Calculated properties

We ran WC on CuRbC₂ (P4₂/mmc) and found that its energy of formation is 0.41 eV/atom.
When VNb₃Te₆ (P6₃22) is calculated with r2SCAN+rVV10, the states at Fermi level with spin-orbit coupling is 0.15 per eV per atom.
When InYOTe₂ (P4/nmm) is calculated with MACE-MPA-0 (machine-learned potential) (remark: without LO-TO splitting), the top optical phonon is 453 cm-1.
When a (221) slab of Hf₅ScN₃ (C2/m) is calculated with r2SCAN, the surface energy is 2.12 J/m2.
When PdRh₃ (P4/mmm) is calculated with r2SCAN, the states at the Fermi level per eV per atom of its element (Rh 4d) is 1.40 and the states at the Fermi level per eV per atom of its element (Pd 4d) is 1.31.
When a hexagonal Re(101̄0)/orthorhombic GeS(100) Schottky contact is calculated with r2SCAN+rVV10 with HSE06 band edges (remark: this method failed a lab check: a barrier's change between two metals on one substrate), the electron barrier is 0.57 eV and the hole barrier is 1.12 eV.
When ordered HfS₁.₂₅Te₀.₇₅ (P3m1) (constrained to the Ti₄S₅Te₃ lattice) is calculated with rVV10, the calculated band gap is 0.00 eV.
We ran r2SCAN+D3(BJ) on BeS (R-3m) and found that its calculated band gap is 3.68 eV. Experimentally, BeS (F-43m) has a band gap of 5.5 eV.
We ran r2SCAN+rVV10 on I41/amd Sn(110) on P212121 Ag2SiO3(011) and found that its shortest distance across is 2.05 Å and its interface dipole is 0.01 eV.
When V₂TaMgO₆ (P1) is calculated with r2SCAN+U, the energy above hull is 32 meV/atom, the density is 6.21 g/cm³ and the formation energy with spin-orbit coupling is -2.805 eV/atom.
When trihafnium tetranitride (Hf₃N₄) (C2/m) is calculated with r2SCAN (remark: without LO-TO splitting), the top optical phonon is 779 cm-1.
When SrIn (C2/m) is calculated with WC, the volume is 34.9 Å³/atom.
When non-crystalline hafnium aluminum zirconium oxynitride (Hf₀.₄₉Al₀.₂₉Zr₀.₂₂O₀.₈₃₃N₀.₆₈₁) is calculated with r2SCAN (remark: a learned potential made the glass), the static dielectric constant is 21.921.
We ran r2SCAN on SnMo₅V₆ (Immm) and found that its absorption of a small sphere in water (400 to 700 nm) is 9.6 μm²/μm³ and its absorption of a small sphere in water (700 to 1350 nm) is 3.1 μm²/μm³.
When C₁₈H₁₅N₅O (P1̄) is calculated with HSE06, the calculated band gap is 3.35 eV.
When LiBiTi2O6 (P4mm) is calculated with HSE06, the energy of formation is -2.53 eV/atom.
When Mg₂SBr₂ (R3̄m) is calculated with r2SCAN+rVV10, the field gradient Vzz (Mg) is 0.045 ×10²¹ V/m², the field gradient's asymmetry (Mg) is 0.01, the quadrupole coupling size (Mg) is 0.217 MHz, the highest NQR line (Mg) is 0.065 MHz, the field gradient Vzz (S) is -1.36 ×10²¹ V/m² and the field gradient's asymmetry (S) is 0.00.
When MoZrB₂ (Amm2) is calculated with r2SCAN, the elastic constant (C11) is 509 GPa, the elastic constant (C12) is 138 GPa, the elastic constant (C13) is 124 GPa, the elastic constant (C22) is 454 GPa, the elastic constant (C23) is 151 GPa and the elastic constant (C33) is 381 GPa.
We ran r2SCAN on Ir₄Rh₃ (I4/mmm) and found that its resistivity times mean free path along worst axis is 6.67 ×10⁻¹⁶ Ω m².
When CuYO₃ (Pnma) is calculated with r2SCAN, the isochoric specific heat at 298 K is 0.483 J/(g K).
When electrons in ordered Hg₀.₂₅Cd₀.₇₅Te (P4̄3m) is calculated with HSE06+SOC, the Seebeck coefficient at 300 K (doping 1e+18 per cm³) is -170 μV/K and the Seebeck coefficient at 300 K (doping 1e+19 per cm³) is -53 μV/K.
When Sn₂Au₃Sb (C2/c) is calculated with r2SCAN, the reflectance (450 nm) is 53 %, the reflectance (550 nm) is 61 %, the reflectance (633 nm) is 65 % and the reflectance (650 nm) is 66 %.
When Mn6ZnP4 (P-6m2) is calculated with r2SCAN, the nearest neighbours (Mn–P) is 2.31 Å and the nearest neighbours (Zn–P) is 2.76 Å.
When SrSc2O4 (Ama2) is calculated with r2SCAN+rVV10, the volume is 16.7 Å³/atom.
When LiNbO3-type lithium metatantalate is calculated with r2SCAN, the mean Bader basin volume (Li) is 3.1 Å³, the mean Bader basin volume (Ta) is 9.0 Å³ and the mean Bader basin volume (O) is 13.5 Å³.
When CsK2TlI4 (P2/m) is calculated with r2SCAN+rVV10 shifted to the HSE06 gap, the refractive index at long wavelengths is 1.86, the electronic permittivity is 3.46, the refractive index at 589 nm is 1.92, the birefringence at long wavelengths is 0.020, the birefringence at 589 nm is 0.025 and the Abbe number is 19.
When a (0001) slab of CoIr₂Ti₄ (R3̄m) (thickness t = 13.8 Å) is calculated with HISS, the calculated band gap is 0.00 eV.
We ran r2SCAN+rVV10 on Tl₃NaCl₄ (R3m) and found that its density is 5.47 g/cm³ and its cohesive energy is 3.05 eV/atom.
We ran r2SCAN+U on TiPtMnO₆ (P3̄1c) and found that its electron density of states mass is 3.4 m_e, its effective density of conduction states at 300 K is 1.6e+20 per cm³, its distance to the next conduction band of its spin is 0.00 eV, its hole mass is 3.1 m_e, its hole density of states mass is 10 m_e and its effective density of valence states at 300 K is 8.3e+20 per cm³.
When PtRuP (Pnma) is calculated with r2SCAN, the states at the Fermi level per eV per atom of its element (Ru 4d) is 0.53, the states at the Fermi level per eV per atom of its element (Pt 5d) is 0.18 and the states at the Fermi level per eV per atom of its element (P 3p) is 0.080.
We ran optB88-vdW on Ni2PtMn (P4/mmm) and found that its net moment is 1.19 μB/atom.
When γ-InSe (R3m) (at 3 GPa) is calculated with rev-vdW-DF2 (remark: without LO-TO splitting), the top optical phonon is 231 cm-1. In experiments on InSe (gamma (layered), R3m) at ambient pressure, the highest zone-centre phonon is 227 cm⁻¹ (Raman).